Simulation summary

[HSE] ThCe4O10 (space group I4/m): computed minimum direct band gap = 3.54 eV, computed band gap with SOC = 3.41 eV, computed minimum direct band gap with spin-orbit coupling = 3.41 eV
[r²SCAN] Al3Cu2NiHfY2 (space group Amm2): mean Y Bader volume = 15.4 Å³, mean Hf Bader volume = 16.3 Å³, mean Ni Bader volume = 25.2 Å³, mean Cu Bader volume = 22.9 Å³, mean Al Bader volume = 13.9 Å³
[r²SCAN] TaFe2Rh (space group F-43m): volumetric mass density = 11.76 g/cm^3, E_compound − E_competing phases = 105 meV atom⁻¹, E_coh = 5.85 eV per atom, Fermi-level density of states = 0.69 per eV per atom
[r²SCAN] Ag5Mg3 (space group Cmmm): Im ε_inter at ħω = 3 eV = 4.5, Im ε_inter at ħω = 5 eV = 3.0
[r²SCAN+rVV10] PbSe (space group P6_3mc): upper limit on the depth of the polar energy well = 1.0 meV atom⁻¹, E_nonpolar − E_polar = 1.0 meV atom⁻¹
[r²SCAN] DyLi3P2 (space group P-3m1): electron DOS mass m_de = 0.91 m0, effective density of states in the conduction band at 300 K = 2.2e+19 per cm³, energy distance from the lowest conduction band to the next = 2.37 eV, hole effective mass = 0.38 m0, effective hole mass for density of states calculations = 0.60 m0, valence band effective density of states N_v at 300 K = 1.2e+19 per cm³
[r²SCAN+U] RuCrO4 (space group I4_1md): formation energy from the elements = -1.70 eV per atom
[r²SCAN] ScRhCuMg (space group F-43m): electronic mean free path ℓ at 300 K = 6.197 nm
[r²SCAN] SnNi3 (space group Pmmn): volume = 12.6 Å³/atom; vs measured: SnNi3 (Fm-3m): volume 13.37 Å³/atom (diffraction)
[r²SCAN with spin–orbit coupling] YScN2 (space group P4/mmm), holes (remark: The undoped crystal's own electrons and holes change the coefficient by 10 μV/K or more up to 10¹⁹ per cm³ at 600 K and up to 10¹⁹ at 900 K, and the second set's often at heavier doping and lower temperature too. Those values, of which some even have their sign reversed, hang on the gap, and on giving electrons and holes the same relaxation time. r2SCAN usually makes a gap too narrow. HSE06 gives these bands a gap of 0.97 eV): thermoelectric power at 600 K and a carrier density of 1e+18 cm⁻³ = 55 uV/K, thermoelectric power at 600 K and a carrier density of 1e+19 cm⁻³ = 383 uV/K, thermoelectric power at 600 K and a carrier density of 1e+20 cm⁻³ = 222 uV/K, thermoelectric power at 600 K and a carrier density of 1e+21 cm⁻³ = 88 uV/K
[r²SCAN] Ga4InCuSe8 (space group P-42m): CBM shift per unit temperature at 300 K excluding lattice expansion = -0.23 meV/K, zero-point renormalization of the conduction band minimum at fixed lattice parameters = -29 meV, conduction band edge shift at 300 K (fixed lattice) = -81 meV
[a search for surface states (r²SCAN)] Be2GeSiP4 (space group I-4): computed in-gap extent of unoccupied surface states below the bulk CBM = 0.32 eV, computed extension of filled surface states into the gap from the valence band edge = 0.00 eV, computed energy range of the band gap covered by surface states = 0.32 eV
[WC] Pb3SnSe3S (space group Cm) (remark: doubtful: it includes the strain energy of another functional's geometry): excess enthalpy over a mechanical mixture of C2/m Pb3SnS4 and C2/m Pb3SnSe4 = 5.980 meV atom⁻¹
[r²SCAN+U] βII-FeLi2SiO4: modulus of rigidity (G) = 48.3 GPa, E = 124 GPa, Poisson ratio = 0.29, volumetric mass density = 3.27 g/cm^3, modulus of hydrostatic compression = 93.4 GPa, universal anisotropy = 0.34
[r²SCAN with HSE06 band edges] CaAlSiO4F (space group C2/c), S on F's site, in the growth that favours it most (remark: further charges may be stable): defect formation energy ΔH_D,q (q = +1, E_F = E_V) = 2.39 eV, defect formation energy ΔH_D,q (q = 0, E_F = E_V) = 4.92 eV, defect formation energy ΔH_D,q (q = -1, E_F = E_V) = 7.83 eV
[r²SCAN] Cu2SiSe2S (space group Cmc2_1): ε_∞ = 9.00, lattice contribution to the static dielectric constant = 1.99, refraction index = 3.00, birefringence Δn = 0.201, sub-gap reflectivity R = 0.250, clamped-ion polarisability = 20.3 Å³ per formula unit
[r²SCAN] Pd2IrTa (space group Amm2): Im ε_inter at ħω = 3 eV = 29, Im ε_inter at ħω = 5 eV = 11
[r²SCAN] X1-La2SiO5: splitting of the top two valence bands = 0.00 eV
[PBEsol with spin–orbit coupling] Sn6Rh7Y4 (space group Im-3m): critical temperature for superconductivity with Coulomb parameter μ* = 0.10 = 0.16 K, critical temperature for superconductivity with Coulomb parameter μ* = 0.16 = 0.00 K
[RPA@r²SCAN] TiSc2MgO (space group P4/mmm): formation energy from the elements = -1.18 eV per atom
[LDA] Sc2Se2Te (space group Immm) (remark: doubtful: the gap is so narrow that the bands may be inverted): CBM effective mass = 0.38 m0
[r²SCAN] Ir2CoCr (space group Pmmn): elastic constant C11 = 457 GPa, elastic constant C12 = 105 GPa, elastic constant C13 = 132 GPa, elastic constant C22 = 408 GPa, elastic constant C23 = 173 GPa, elastic constant C33 = 439 GPa
[r²SCAN] Ti2CP (space group P6_3/mmc): volume = 12.6 Å³/atom
[r²SCAN] PtRh3Zr4 (space group Pm): volume-specific absorption cross-section σ_abs/V of a small sphere in H₂O (400–700 nm) = 12 μm²/μm³, volume-specific absorption cross-section σ_abs/V of a small sphere in H₂O (700–1350 nm) = 5.1 μm²/μm³
[r²SCAN+rVV10] melt-quenched amorphous SiH (atomic ratio Si:H = 76:24, ρ = 2.329 g/cm³) (remark: a learned potential made the glass; this method failed its lab check; its conductivities tend to be low): thermal conductivity at 300 K from Allen-Feldman theory = 0.624 W/m-K, thermal diffusivity D at T = 300 K = 0.336 mm²/s
[r²SCAN+U] MnZnSrF6 (space group P312): EFG tensor eigenvalue V_zz for Sr = -1.74 ×10²¹ V/m², (V_xx − V_yy)/V_zz at the Sr site = 0.00, absolute value of eQV_zz/h at the strontium nucleus = 12.8 MHz, highest nuclear quadrupole resonance frequency of strontium = 2.13 MHz, EFG tensor eigenvalue V_zz for Zn = 0.62 ×10²¹ V/m², (V_xx − V_yy)/V_zz at the Zn site = 0.00
[r²SCAN] BaGa2Sb2O7 (space group R32): band-gap shift per unit pressure = -42.3 meV/GPa, computed ∂E_g/∂(ln V) = 2.33 eV, computed volume deformation potential of the minimum direct band gap = 1.14 eV, modulus of hydrostatic compression = 55.0 GPa
[GGA-PBEsol] NaYBaSe3 (space group Cmcm): CBM effective mass = 0.50 m0
[HSE] BaNbSbO6 (space group P-31c), Ti on Nb's site: charge-state transition level (+/0) referenced to the VBM = 0.89 eV, charge-state transition level (+/0) under the CBM = 3.32 eV, charge-state transition level (0/−) referenced to the VBM = 1.26 eV, charge-state transition level (0/−) under the CBM = 2.95 eV
[PET-OMat-S+D3(BJ) (machine-learned potential)] Th2S2SeH2 (space group R-3m), two-dimensional structure, 3-layer stack: cleaving energy = 0.36 J/m^2
[GGA-PBEsol] Al2NbTi3 (space group P-3m1): ω_log = 20.3 meV, defect-free London length λ_L = 87 nm, clean-limit coherence length = 37 nm, superconducting gap anisotropy on the Fermi surface = 36 %, λ⟨ω²⟩ = 340 meV²
[r²SCAN+rVV10] Cs3Sc2ZrTe6 (space group C2/m): unsigned on-site spin magnetic moment (Zr, w/ SOC) = 0.33 μB, total spin magnetic moment with spin-orbit coupling = 0.84 μB per formula unit